{"formula": "CdZnSi2As4", "sg": "I-4", "xc": "DFT-r2SCAN", "remark": "signs depend on the cell's orientation", "second-order nonlinear coefficient d14 [pm/V]": 115, "second-order nonlinear coefficient d31 [pm/V]": -2.84}
{"formula": "tetragonal Pd₅Bi₄", "sg": "I4/m, No. 87", "xc": "DFT-r2SCAN", "Pd-4d N(EF) per eV per Pd atom": 0.34, "Bi-6s N(EF) per eV per Bi atom": 0.048, "Bi-6p N(EF) per eV per Bi atom": 0.60}
{"formula": "half-Heusler LuPtSb", "case": "temperature: 300, bands: hse06, doping: 19", "xc": "Boltzmann transport with scattering in proportion to the density of states (r2SCAN's bands fitted to HSE06's, with spin-orbit coupling)", "thermopower at n = 10¹⁹ cm⁻³ and T = 300 K with a scattering rate proportional to the density of states [μV/K]": 14, "Seebeck coefficient α at nh = 10¹⁹ cm⁻³ and T = 300 K with relaxation time τ ∝ 1/DOS [μV/K]": 111}
{"formula": "rhombohedral Sc₂Mg₁₂N₃", "sg": "R3̄m, No. 166", "xc": "DFT-r2SCAN", "compression modulus [GPa]": 58}
{"formula": "CaLa4Se5", "sg": "I4/m", "xc": "r2SCAN+rVV10", "ε2 at 0.5 eV excluding the intraband (Drude) term": 31, "ε2 at 0.75 eV excluding the intraband (Drude) term": 7.6, "ε2 at 1 eV excluding the intraband (Drude) term": 3.7, "ε2 at 1.25 eV excluding the intraband (Drude) term": 2.2, "ε2 at 1.5 eV excluding the intraband (Drude) term": 1.9, "ε2 at 2 eV excluding the intraband (Drude) term": 2.3}
{"formula": "elpasolite Rb₂KFeF₆", "xc": "DFT-HSE06", "high-frequency dielectric constant": 2.08, "refraction index": 1.44, "n_max − n_min": 0.000, "normal-incidence reflectivity from ε∞": 0.033, "optical polarizability [Å³ per formula unit]": 11.0}
{"formula": "Tl2ZrCl5F", "sg": "I4mm", "xc": "r2SCAN+rVV10", "VB1–VB2 splitting [eV]": 0.15}
{"formula": "weberite calcium pyroantimonate", "xc": "DFT-HSE06", "computed band gap Eg [eV]": 3.85, "observed": "optical gap = 4.5 eV (from a Tauc plot, at an unstated temperature, by diffuse reflectance, on a powder)"}
{"formula": "cubic FeAl₂O₄ (iron(II) aluminate)", "sg": "Fd3̄m, No. 227", "case": "temperature: 300", "xc": "Boltzmann equation in PET-OMat, on a structure that the potential relaxed and DFT didn't", "isotropic average of the lattice thermal conductivity κl at 300 K from MLP-based BTE calculations [W/m-K]": 14.62, "lattice contribution to the thermal conductivity at 300 K, maximum over all directions (Boltzmann transport, machine-learnt potential) [W/m-K]": 14.62, "lowest principal lattice thermal conductivity (LTC) at 300 K from a phonon BTE calculation with a machine learning potential (MLP) [W/m-K]": 14.62, "lattice thermal conductivity anisotropy ratio κ_max/κ_min at 300 K (BTE, machine-learned potential)": 1.00, "MLIP-BTE average κ_lat at 300 K with no isotope scattering [W/m-K]": 14.73, "average phonon linewidth-to-frequency ratio at 300 K from the Boltzmann transport equation with a machine-learned interatomic potential [%]": 1.50}
{"formula": "trigonal NiIrCl₆", "sg": "P3̄1c, No. 163", "xc": "r2SCAN+U+rVV10", "Ni-projected spin moment magnitude from a calculation with spin-orbit coupling [Bohr magnetons]": 1.64}
{"formula": "tetragonal V₂RhSi₂", "sg": "P4/mbm, No. 127", "xc": "r2SCAN+D3(BJ)-ATM", "DOS within ~0.2 eV of EF [states/eV per atom]": 0.694}
{"formula": "cubic Mn₇O₁₂", "sg": "Im3̄, No. 204", "xc": "r2SCAN+U", "intensity reflection coefficient at 450 nm [%]": 28, "intensity reflection coefficient at 550 nm [%]": 22, "intensity reflection coefficient at 633 nm [%]": 25, "intensity reflection coefficient at 650 nm [%]": 25}
{"formula": "ScInGeBr6", "sg": "P312", "xc": "r2SCAN+rVV10 shifted to the HSE06 gap", "E_onset (direct absorption, α = 1/μm) [eV]": 3.16, "computed absorption onset relative to the band gap [eV]": 0.16, "E_onset (direct absorption, α = 10/μm) [eV]": 3.27, "α_dir(589 nm) [per μm]": 0.00, "ideal solar cell efficiency for a 0.5 μm thick absorber with direct absorption only [%]": 2.9}
{"formula": "orthorhombic LaY₃V₄O₁₆", "sg": "C222, No. 21", "xc": "DFT-r2SCAN", "remark": "signs depend on the cell's orientation", "41 component of the linear electro-optic tensor r [pm/V]": -0.29, "52 component of the linear electro-optic tensor r [pm/V]": -0.19, "63 component of the linear electro-optic tensor r [pm/V]": -0.19}
{"formula": "orthorhombic LiPaVS₄", "sg": "Imma, No. 74", "xc": "DFT-r2SCAN", "AFM–PM transition temperature TN [K]": 62, "mean-field estimate of the ordering temperature [K]": 154, "Weiss temperature θW [K]": -81, "width of the magnon spectrum [meV]": 37, "maximum spin wave speed c_max [km/s]": 13, "minimum magnon velocity v_min [km/s]": 4.8}
{"formula": "trigonal VCrInC", "sg": "P3̄m1, No. 164", "xc": "DFT-r2SCAN", "cell volume per atom [Å³/atom]": 13.5}
{"formula": "C4Cl3CoO4Si", "sg": "R3", "case": "at 4.5 GPa", "xc": "rVV10", "computed band gap Eg [eV]": 3.47}
{"formula": "ZnAl2O4 spinel", "sg": "Fd-3m", "xc": "LAK", "ΔEf [eV/atom]": -2.90, "observed": "formation enthalpy = -493.6 kcal/mol, or -3.058 eV/atom (gahnite, 298 K)"}
{"formula": "orthorhombic Rh₂Ir", "sg": "Immm, No. 71", "xc": "G0W0@r2SCAN", "τe at 2 eV (G₀W₀) [fs]": 3.6, "single-shot GW inelastic MFP of excited electrons at 2 eV [nm]": 4.8, "single-shot GW inelastic MFP of excited electrons at 5 eV [nm]": 2.4, "G0W0 hole lifetime at 2 eV [fs]": 3.2, "hot-hole inelastic mean free path λh at 2 eV from one-shot GW [nm]": 1.9}
{"formula": "rhombohedral Sn₇Si₉", "sg": "R3m, No. 160", "xc": "PET-OMAD-S (machine-learned potential)", "compression modulus [GPa]": 59}
{"formula": "monoclinic Ta₅Mo₂", "sg": "C2/m, No. 12", "xc": "DFT-r2SCAN", "Ta 5d electron count per atom (filled states)": 4.0, "tantalum 5d band centre (filled states only, Fermi level at zero) [eV]": -1.93, "Mo 4d electron count per atom (filled states)": 5.3, "molybdenum 4d band centre (filled states only, Fermi level at zero) [eV]": -2.08}
{"formula": "Cs2SrUSe4", "sg": "P2/m", "xc": "r2SCAN+rVV10", "ΔEf [eV/atom]": -1.79}
{"formula": "Cs2Au3", "sg": "Immm", "case": "(013) surface", "xc": "r2SCAN+rVV10", "work function φ [eV]": 2.08}
{"formula": "Sc2SnN", "sg": "R-3m", "case": "(11-20) surface, 6.5 Å film", "xc": "DFT-r2SCAN", "surface energy σ [J/m^2]": 1.51}
{"formula": "tetragonal Hf₂Si (dihafnium silicide)", "sg": "I4/mcm, No. 140", "case": "under uniaxial strain of -2% in the [110] direction", "xc": "DFT-r2SCAN", "mean transverse strain ε_trans [%]": 0.465}
{"formula": "C18H14CuN8O8S2", "sg": "P-1", "xc": "r2SCAN+rVV10", "net magnetic moment μ [μB per atom]": 0.02}
{"formula": "monoclinic CaTlSbBr₂Cl₄", "sg": "C2, No. 5", "case": "under uniaxial strain of +1.5% in the [001] direction", "xc": "MACE-MPA-0 (machine-learned potential)", "cell volume per atom [Å³/atom]": 36.9}
{"formula": "rhombohedral C₆H₉AsO₆ (arsenic(III) acetate)", "sg": "R3c, No. 161", "xc": "r2SCAN+rVV10", "energy above the convex hull [meV per atom]": 145, "E_coh [eV/atom]": 4.63, "ρ [g/cm^3]": 1.91}
{"formula": "hexagonal Na₃Ba₃As₂P", "sg": "P6̄2m, No. 189", "xc": "r2SCAN+rVV10", "avg. Bader charge (Na) [e]": 0.77, "avg. Bader charge (Ba) [e]": 1.24, "avg. Bader charge (As) [e]": -1.97, "avg. Bader charge (P) [e]": -2.08}
{"formula": "HfAuSn", "sg": "F-43m", "xc": "SCAN", "DOS within ~0.2 eV of EF [states/eV per atom]": 0.645, "avg. Fermi velocity vF [10⁵ m/s]": 4.684}
{"formula": "HfZrO4", "sg": "Pc", "case": "W on Hf's site next to a vacancy of O, an ordered alloy", "xc": "PBE0", "charge-state transition level (4+/3+) referenced to the VBM [eV]": 3.37, "charge-state transition level (3+/2+) referenced to the VBM [eV]": 3.63, "charge-state transition level (2+/+) referenced to the VBM [eV]": 3.77, "charge-state transition level (+/0) referenced to the VBM [eV]": 4.16, "charge-state transition level (0/2-) referenced to the VBM [eV]": 4.96}
{"formula": "Fm-3m Co(111) on R-3m PtTe(0001)", "xc": "r2SCAN+rVV10", "work of separation per unit area [J/m^2]": 1.84, "minimum atom–atom distance between film and substrate [Å]": 2.41, "ΔΦ (film relative to the substrate) [eV]": 0.12}